Calculated properties

tetragonal HgCaGe (P4/nmm) | PET-MAD-S 1.6 (machine-learned potential) | atomic volume 24.0 Å³/atom
cubic AlCoRuHf (F-43m) | mBEEF | atomic volume 14.0 Å³/atom
tetragonal lanthanum monofluoride (P42/mmc) | DFT-r2SCAN | atomic volume 23.9 Å³/atom
tetragonal PtTi2ScN (I4/mcm) | MS0 | atomic volume 14.5 Å³/atom
tetragonal Rh3Nb2Mg (P4/mmm) | DFT-PBEsol | atomic volume 15.2 Å³/atom
monoclinic BClBrI (P21/m) | SCAN+rVV10 | atomic volume 31.8 Å³/atom
rhombohedral CoCeH6 (R-3m) | DFT-r2SCAN | atomic volume 8.1 Å³/atom
monoclinic HfLi2Sr2Se5 (C2/m) | DFT-HSE06 | atomic volume 24.5 Å³/atom
tetragonal PtPd2Mn (P4/mmm) | revTPSS | atomic volume 14.4 Å³/atom
triclinic RuBiO5 (P-1) | r2SCAN+rVV10 | atomic volume 13.1 Å³/atom
rhombohedral YbCmO4 (R-3m) | DFT-r2SCAN | atomic volume 12.5 Å³/atom
orthorhombic Y5PAs4 (Immm), +1.6% biaxial strain in the (001) plane | DFT-r2SCAN | atomic volume 24.9 Å³/atom
monoclinic Ti3Hf3C2N3 (Cm) | DFT-r2SCAN | atomic volume 11.9 Å³/atom
orthorhombic Al4AgK2RbO8 (P212121) | r2SCAN+rVV10 | atomic volume 13.8 Å³/atom
monoclinic In2MnI4 (P21/m) | r2SCAN+U+rVV10 | atomic volume 39.3 Å³/atom
Sn2SSe (Pmc21) | rev-vdW-DF2 | atomic volume 26.1 Å³/atom
BiSb2 (Cm) | r2SCAN+rVV10 | atomic volume 32.4 Å³/atom
CaGaAlSe2S2 (P21), -1.6% biaxial strain in the (010) plane | DFT-PBEsol | atomic volume 23.4 Å³/atom
Ti4InBi (Cmmm) | DFT-r2SCAN | atomic volume 19.0 Å³/atom
orthorhombic CH3Cl3Sn (Pnma), at 2 GPa | rVV10 | atomic volume 16.8 Å³/atom; vs experiment: CH3Cl3Sn (Pnma) at ambient pressure: volume = 20.38 Å³/atom (293 K, diffraction)
trigonal Ga3AuSc2 (P3m1) | PET-MAD-S 1.6 (machine-learned potential) | atomic volume 18.3 Å³/atom
orthorhombic ZnPtNiTa (F222) | DFT-PBEsol | atomic volume 14.1 Å³/atom
tetragonal ZnPd8 (I4/mmm) | DFT-r2SCAN | atomic volume 14.7 Å³/atom
tetragonal Pd12WMg3 (P4/mmm) | DFT-PBEsol | atomic volume 14.8 Å³/atom
CePt2Si2 (P4/nmm) | DFT-r2SCAN | atomic volume 17.8 Å³/atom
infinite-layer CuCaO2, +1.6% biaxial strain in the (110) plane | MS-PBEl | atomic volume 12.4 Å³/atom
CuAuF6 (R-3) | DFT-r2SCAN | atomic volume 13.0 Å³/atom
Li4AgCl5 (R3m), +2% uniaxial strain along [1-100] | PET-MAD-S 1.6 (machine-learned potential) | atomic volume 21.8 Å³/atom
tetragonal Ga2Pd9Fe (P4/mmm) | DFT-r2SCAN | atomic volume 14.6 Å³/atom
Cu3IrIn8 (Pm-3m) | SevenNet-0 (machine-learned potential) | atomic volume 21.8 Å³/atom
monoclinic Ir2Ti2SiGe (P21/m), at 8 GPa | DFT-r2SCAN | atomic volume 14.3 Å³/atom
monoclinic ThSrNa2O4 (P2/m) | DFT-r2SCAN | atomic volume 15.8 Å³/atom